{"formula": "PdF4", "sg": "P2/c, #13", "xc": "r2SCAN+rVV10 shifted to the HSE06 gap", "refractive index at 589 nm (at 23° from a)": 1.83, "refractive index at 589 nm (along b)": 1.92, "refractive index at 589 nm (at 21° from c)": 2.03}
{"formula": "InAs", "sg": "Fm-3m, #225", "case": "lattice fixed to that of InSb", "xc": "TM", "density of states within about 0.2 eV of the Fermi level [states/eV per atom]": 0.725, "mean Fermi velocity [10⁵ m/s]": 7.052}
{"formula": "β-Al0.5In0.25Ga1.25O3/β-Ga2O3 heterojunction grown on β-Ga2O3(−201)", "xc": "a dielectric-dependent hybrid + spin-orbit coupling", "remark": "this method failed a lab check: barrier for holes", "hole barrier from the first layer into the second [eV]": 0.148}
{"formula": "La6IrPt3", "sg": "P21/c, #14", "xc": "r2SCAN", "volume [Å³/atom]": 30.1}
{"formula": "La3ONSe2", "sg": "C2/m", "xc": "r2SCAN", "field gradient Vzz (O) [×10²¹ V/m²]": -1.40, "field gradient's asymmetry (O)": 0.45, "quadrupole coupling size (O) [MHz]": 0.868, "highest NQR line (O) [MHz]": 0.251, "field gradient Vzz (N) [×10²¹ V/m²]": -1.29, "field gradient's asymmetry (N)": 0.12}
{"formula": "Ta5SnB2", "sg": "I4/mcm, #140", "xc": "r2SCAN", "mean Bader charge (Ta) [e]": 0.84, "mean Bader charge (Sn) [e]": -1.30, "mean Bader charge (B) [e]": -1.45}
{"formula": "Tl2PbGeCl6", "sg": "C2/m, #12", "xc": "r2SCAN shifted to the HSE06 gap + spin-orbit coupling", "refractive index at long wavelengths": 2.20, "electronic permittivity": 4.85, "refractive index at 589 nm": 2.44, "birefringence at long wavelengths": 0.058, "birefringence at 589 nm": 0.097, "onset of direct absorption at 1 per μm [eV]": 2.07}
{"formula": "Ca2AsI", "sg": "R-3m, #166", "case": "neutral point defect v_Ca, calculated in a cell of 28 atoms", "xc": "LDA", "net spin moment of the cell [μB]": 2, "largest spin moment on one atom [μB]": 0.197}
{"formula": "YbFe4P12", "sg": "Im-3", "xc": "r2SCAN", "shear modulus [GPa]": 127, "Young's modulus [GPa]": 300, "Poisson ratio": 0.18, "density [g/cm³]": 5.46, "hydrostatic bulk modulus [GPa]": 159, "universal anisotropy index": 0.01, "lab value": "bulk modulus = 167 GPa (filled skutterudite, high-pressure X-ray diffraction)"}
{"formula": "BiTaO4", "sg": "Cm, #8", "xc": "r2SCAN", "energy above hull [meV/atom]": 87, "cohesive energy [eV/atom]": 5.94, "density [g/cm³]": 8.23, "formation energy with spin-orbit coupling [eV/atom]": -2.263, "lab value": "BiTaO4 (phase not stated): density = 9.149 g/cm³ (from XRD lattice parameters)"}
{"formula": "YB6", "sg": "Pm-3m, #221", "case": "point defect Te_B, 1-in-24 replacement", "xc": "HISS+SOC", "density of states within about 0.4 eV of the Fermi level [states/eV per atom]": 0.115}
{"formula": "In3AlSe6", "sg": "R3", "case": "-0.75% biaxial strain in the (0001) plane", "xc": "SevenNet-0 (machine-learned potential)", "lowest optical phonon at the zone centre (negative if imaginary) [cm⁻¹]": 23.97}
{"formula": "Pr2TiO5", "sg": "Pnma", "case": "at 600 K", "xc": "r2SCAN", "cubic forces at classical thermal displacements percent of harmonic": 20, "four phonon percent of heat carrying phonons scattering": 10, "tunnelling percent of conductivity": 27}
{"formula": "ThNbN3", "sg": "Cmcm, #63", "xc": "r2SCAN", "electron density of states mass [m_e]": 0.96, "effective density of conduction states at 300 K [per cm³]": 2.3e+19, "distance to the next conduction band [eV]": 0.49, "hole mass [m_e]": 0.88, "hole density of states mass [m_e]": 2.3, "effective density of valence states at 300 K [per cm³]": 9e+19}
{"formula": "Ti2P", "sg": "I4/mmm", "xc": "r2SCAN", "volume [Å³/atom]": 14.7, "lab value": "Ti2P (P-62m): volume = 14.75 Å³/atom (diffraction)"}
{"formula": "Mg2Au3Sn", "sg": "P4/mmm", "xc": "r2SCAN", "volume [Å³/atom]": 18.8}
{"formula": "MoO3", "sg": "Pmc21, #26", "xc": "r2SCAN+U", "volume [Å³/atom]": 13.6, "lab value": "MoO3 (Pnma): volume = 12.68 Å³/atom (293 K, diffraction)"}
{"formula": "Cr2RhPt", "sg": "I-4m2, #119", "xc": "r2SCAN", "unscreened plasma energy of free electrons [eV]": 3.45, "lowest plasmon [eV]": 21.32, "plasmonic quality −ε1/ε2 at 633 nm": 0.15, "sunlight absorbed by an opaque piece [%]": 34, "daylight through a 10 nm film [%]": 14, "mean interband ε2 from 800 to 2500 nm": 61}
{"formula": "NiCdF6", "sg": "R-3, #148", "case": "-2% [0001] uniaxial strain", "xc": "MN12-SX", "calculated band gap [eV]": 4.36}
{"formula": "Hf5Co2Au", "sg": "I4/mcm, #140", "xc": "r2SCAN", "colour CIELAB (L*)": 79, "colour CIELAB (a*)": 2, "colour CIELAB (b*)": 5, "colour CIELAB (C*)": 5}
{"formula": "Sr2Zn2O2SeS", "sg": "P3m1, #156", "case": "point defect v_S", "xc": "r2SCAN with HSE06 band edges", "zero phonon line (hole capture at charge +1) [eV]": 1.70, "relaxation energy (hole capture at charge +1) [eV]": 0.93, "mean phonon energy (hole capture at charge +1) [meV]": 28, "lower bound on the Huang Rhys factor (hole capture at charge +1)": 33.6, "classical barrier to nonradiative capture (hole capture at charge +1) [eV]": 0.16, "emission peak if radiative (hole capture at charge +1) [eV]": 0.78}
{"formula": "Y2ScAgC", "sg": "P4/mmm, #123", "xc": "r2SCAN", "mean Bader charge (Y) [e]": 1.62, "mean Bader charge (Sc) [e]": 1.46, "mean Bader charge (Ag) [e]": -2.28, "mean Bader charge (C) [e]": -2.42}
{"formula": "monoclinic MoTe2(001) contact on orthorhombic Cu3AsS4(010)", "xc": "r2SCAN+rVV10 with HSE06 band edges", "remark": "this method failed a lab check: a barrier's change between two metals on one substrate", "electron barrier [eV]": 0.342, "hole barrier [eV]": 0.628}
{"formula": "CsAlThS4", "sg": "P21/m", "xc": "HSE06", "calculated band gap [eV]": 3.23}
{"formula": "wurtzite BeS", "sg": "P63mc, #186", "xc": "HSE06+D3(BJ)", "calculated smallest direct gap [eV]": 6.273}
{"formula": "La3ScMg", "sg": "C2/m", "xc": "r2SCAN", "field gradient Vzz (Sc) [×10²¹ V/m²]": 1.51, "field gradient's asymmetry (Sc)": 0.96, "quadrupole coupling size (Sc) [MHz]": 8.04, "highest NQR line (Sc) [MHz]": 1.55, "field gradient Vzz (Mg) [×10²¹ V/m²]": 0.73, "field gradient's asymmetry (Mg)": 0.35}
{"formula": "NbV3Ni8", "sg": "Immm, #71", "case": "(001) in-plane biaxial strain of +1%", "xc": "HSE06", "volume [Å³/atom]": 11.8}
{"formula": "Na3TmCl6", "sg": "R-3, #148", "xc": "r2SCAN+rVV10", "volume [Å³/atom]": 25.4}
{"formula": "Ti2CoIn", "sg": "C2/m", "xc": "r2SCAN", "net magnetic moment [μB/atom]": 0.00}
{"formula": "RbAlAsH", "sg": "P63mc, #186", "xc": "PBEsol", "volume [Å³/atom]": 22.9}
{"formula": "Sr3ZnPtO6", "sg": "R-3c, #167", "case": "hole transport", "xc": "r2SCAN + spin-orbit coupling", "highest power factor over relaxation time (300 K) [×10¹⁰ W/(m K² s)]": 13, "highest power factor over relaxation time (600 K) [×10¹⁰ W/(m K² s)]": 12, "highest power factor over relaxation time (900 K) [×10¹⁰ W/(m K² s)]": 9.8}
{"formula": "RhPdCuIn", "sg": "F-43m", "xc": "r2SCAN", "states at the Fermi level per eV per atom of its element (Rh 4d)": 0.28, "states at the Fermi level per eV per atom of its element (Pd 4d)": 0.075, "states at the Fermi level per eV per atom of its element (Cu 3d)": 0.12, "states at the Fermi level per eV per atom of its element (In 5s)": 0.032, "states at the Fermi level per eV per atom of its element (In 5p)": 0.16}